Simulation summary

Within N12, CdSe (R3m) is found to have a shear modulus (Hill average) of 15.94 GPa, a Young's modulus (Hill average) of 43.08 GPa, an elastic constant C11 of 73.23 GPa, an elastic constant C12 of 39.14 GPa and an elastic constant C13 of 32.39 GPa. Experimentally, CdSe (P63mc) has a shear modulus of 15.29 GPa (polycrystal, 295 K, from pulse-echo speeds of sound) and a Young's modulus of 42.17 GPa (polycrystal, 295 K, from pulse-echo speeds of sound).
orthorhombic GaAlNP (Pmn21) was studied in r²SCAN, where its shear modulus (Hill average) equals 66.06 GPa, its Young's modulus (Hill average) equals 167.3 GPa, its Poisson's ratio (Hill average) equals 0.266, its Vickers hardness (empirical estimate) equals 9.975 GPa, its longitudinal speed of sound in a polycrystal equals 7.326 km/s and its transverse speed of sound in a polycrystal equals 4.137 km/s.
Ru5Ir (P-62m) was studied in HSE06, where its shear modulus (Hill average) equals 225.6 GPa, its Young's modulus (Hill average) equals 563.8 GPa, its elastic constant C11 equals 667.2 GPa, its elastic constant C12 equals 227.1 GPa, its elastic constant C13 equals 209.5 GPa and its elastic constant C33 equals 755.4 GPa.
monoclinic CsRb3Cl8 (Cm) was studied in PBEsol, where its shear modulus (Hill average) equals 3.62 GPa, its Young's modulus (Hill average) equals 9.93 GPa, its Poisson's ratio (Hill average) equals 0.369, its longitudinal speed of sound in a polycrystal equals 2.576 km/s and its transverse speed of sound in a polycrystal equals 1.172 km/s.